r²SCAN gives orthorhombic NdPdGe2 [Cmcm, #63] a plasma energy of 4.6 eV, a root mean square Fermi speed of 0.71 ×10⁶ m/s, a states of both spins at Fermi level of 0.32 per eV per atom, an electron phonon coupling lambda of 0.54, a transport electron phonon coupling of 0.54 and a phonon energy below which half of the transport coupling lies of 11 meV. PBEsol + SOC predicts that orthorhombic TaFeP [Pnma, #62] has a plasma energy of 1.7 eV, a root mean square Fermi speed of 0.24 ×10⁶ m/s, a coupling weighted logarithmic mean phonon energy of 25 meV, a coupling weighted root mean square phonon energy of 31 meV, a lambda times mean square phonon energy of 130 meV² and a phonon energy below which half of lambda lies of 27 meV. r²SCAN gives hexagonal LaZn5 [P6/mmm, #191] a plasma energy of 4.3 eV, a root mean square Fermi speed of 0.60 ×10⁶ m/s, a states of both spins at Fermi level of 0.36 per eV per atom, an electron phonon coupling lambda of 0.55, a transport electron phonon coupling of 0.51 and a phonon energy below which half of the transport coupling lies of 11 meV. r²SCAN predicts that hexagonal YbCuAl [P-62m, #189] has a plasma energy (a) of 3.2 eV and a plasma energy (c) of 4.2 eV. PBEsol + SOC gives antiperovskite SrPt3P a plasma energy of 3.4 eV, a root mean square Fermi speed of 0.42 ×10⁶ m/s, a states of both spins at Fermi level of 0.45 per eV per atom, an electron phonon coupling lambda of 1.25, a transport electron phonon coupling of 1.04 and a phonon energy below which half of the transport coupling lies of 5.8 meV. r²SCAN gives SrSnP [P4/nmm] a plasma energy of 4.1 eV, a root mean square Fermi speed of 0.80 ×10⁶ m/s, a states of both spins at Fermi level of 0.29 per eV per atom, an electron phonon coupling lambda of 0.59, a transport electron phonon coupling of 0.69 and a phonon energy below which half of the transport coupling lies of 8.3 meV. Experimentally, it has an electron–phonon coupling constant of 0.55 (tetragonal CaGaN type, single crystal, by McMillan's formula, heat capacity with inverted McMillan formula). PBEsol + SOC gives tetragonal PtZn3 [I4/mmm, #139] a plasma energy (a) of 6.9 eV and a plasma energy (c) of 4.9 eV. r²SCAN predicts that cubic BiNiSe [P213, #198] has a plasma energy of 2.7 eV, a root mean square Fermi speed of 0.31 ×10⁶ m/s, a coupling weighted logarithmic mean phonon energy of 14 meV, a coupling weighted root mean square phonon energy of 17 meV, a lambda times mean square phonon energy of 84 meV² and a phonon energy below which half of lambda lies of 15 meV. r²SCAN gives γ′-Cu3Al a plasma energy (a) of 9.1 eV, a plasma energy (b) of 7.8 eV and a plasma energy (c) of 7.8 eV. r²SCAN predicts that full-Heusler ScNi2Sn has a plasma energy of 3.9 eV, a root mean square Fermi speed of 0.41 ×10⁶ m/s, a states of both spins at Fermi level of 0.54 per eV per atom, an electron phonon coupling lambda of 0.49, a transport electron phonon coupling of 0.58 and a phonon energy below which half of the transport coupling lies of 11 meV. PBEsol + SOC gives L12 YPt3 a plasma energy of 4.5 eV, a root mean square Fermi speed of 0.40 ×10⁶ m/s, a states of both spins at Fermi level of 0.82 per eV per atom, an electron phonon coupling lambda of 0.28, a transport electron phonon coupling of 0.30 and a phonon energy below which half of the transport coupling lies of 13 meV. r²SCAN gives rock salt YAs a plasma energy of 1.7 eV, a root mean square Fermi speed of 0.61 ×10⁶ m/s, a states of both spins at Fermi level of 0.08 per eV per atom, an electron phonon coupling lambda of 0.10, a transport electron phonon coupling of 0.10 and a phonon energy below which half of the transport coupling lies of 22 meV. PBEsol + SOC gives Nb3AsTe3 [P63/m] a plasma energy of 1.7 eV, a root mean square Fermi speed of 0.29 ×10⁶ m/s, a coupling weighted logarithmic mean phonon energy of 16 meV, a coupling weighted root mean square phonon energy of 19 meV, a lambda times mean square phonon energy of 81 meV² and a phonon energy below which half of lambda lies of 16 meV. r²SCAN predicts that L10 PtZn has a plasma energy (a) of 6.8 eV and a plasma energy (c) of 9.0 eV. r²SCAN gives tetragonal PrPd2As2 [I4/mmm, #139] a plasma energy of 4.5 eV, a root mean square Fermi speed of 0.71 ×10⁶ m/s, a coupling weighted logarithmic mean phonon energy of 8.2 meV, a coupling weighted root mean square phonon energy of 12 meV, a lambda times mean square phonon energy of 77 meV² and a phonon energy below which half of lambda lies of 7.0 meV. r²SCAN predicts that orthorhombic BaIn2 [Imma, #74] has a plasma energy of 2.2 eV, a root mean square Fermi speed of 0.55 ×10⁶ m/s, a coupling weighted logarithmic mean phonon energy of 9.5 meV, a coupling weighted root mean square phonon energy of 11 meV, a lambda times mean square phonon energy of 22 meV² and a phonon energy below which half of lambda lies of 9.6 meV. r²SCAN predicts that Au has a plasma energy of 9.1 eV, a root mean square Fermi speed of 1.44 ×10⁶ m/s, a states of both spins at Fermi level of 0.27 per eV per atom, an electron phonon coupling lambda of 0.21, a transport electron phonon coupling of 0.21 and a phonon energy below which half of the transport coupling lies of 8.5 meV. Measurements on Au (Fm-3m) find a plasma energy of 8.9 eV (Drude fit with constant interband permittivity) and an electron–phonon coupling constant of 0.13 (femtosecond pump-probe reflectivity). GGA-PBEsol predicts that orthorhombic Fe5Pt [Cmmm, #65] has a plasma energy (carriers by spin, majority) of 4.6 eV, a states at Fermi level (carriers by spin, majority) of 0.19 per eV per atom, an electron phonon coupling lambda (carriers by spin, majority) of 0.089, a transport electron phonon coupling (carriers by spin, majority) of 0.085, a plasma energy (carriers by spin, minority) of 3.3 eV and a states at Fermi level (carriers by spin, minority) of 0.46 per eV per atom. PBEsol + SOC gives MnP-type ZrTe a plasma energy of 2.2 eV, a root mean square Fermi speed of 0.31 ×10⁶ m/s, a coupling weighted logarithmic mean phonon energy of 14 meV, a coupling weighted root mean square phonon energy of 17 meV, a lambda times mean square phonon energy of 86 meV² and a phonon energy below which half of lambda lies of 15 meV. r²SCAN predicts that trigonal PtB [P-3m1, #164] has a plasma energy of 3.3 eV, a root mean square Fermi speed of 0.74 ×10⁶ m/s, a states of both spins at Fermi level of 0.09 per eV per atom, an electron phonon coupling lambda of 0.11, a transport electron phonon coupling of 0.12 and a phonon energy below which half of the transport coupling lies of 10 meV. PBEsol + SOC gives tetragonal ordered Hf0.5Ti0.5N [I41/amd, #141] a plasma energy of 7.5 eV, a root mean square Fermi speed of 0.76 ×10⁶ m/s, a coupling weighted logarithmic mean phonon energy of 27 meV, a coupling weighted root mean square phonon energy of 36 meV, a lambda times mean square phonon energy of 1100 meV² and a phonon energy below which half of lambda lies of 24 meV. PBEsol + SOC predicts that RhHf2N2 [I4/mmm] has a plasma energy of 5.3 eV, a root mean square Fermi speed of 0.69 ×10⁶ m/s, a coupling weighted logarithmic mean phonon energy of 19 meV, a coupling weighted root mean square phonon energy of 30 meV, a lambda times mean square phonon energy of 310 meV² and a phonon energy below which half of lambda lies of 16 meV. r²SCAN gives orthorhombic Sc5AsSe4 [Immm, #71] a plasma energy (a) of 5.1 eV, a plasma energy (b) of 5.5 eV and a plasma energy (c) of 5.1 eV. PBEsol + SOC gives Ti3SnC2 MAX phase a plasma energy of 3.9 eV, a root mean square Fermi speed of 0.46 ×10⁶ m/s, a coupling weighted logarithmic mean phonon energy of 34 meV, a coupling weighted root mean square phonon energy of 45 meV, a lambda times mean square phonon energy of 440 meV² and a phonon energy below which half of lambda lies of 34 meV.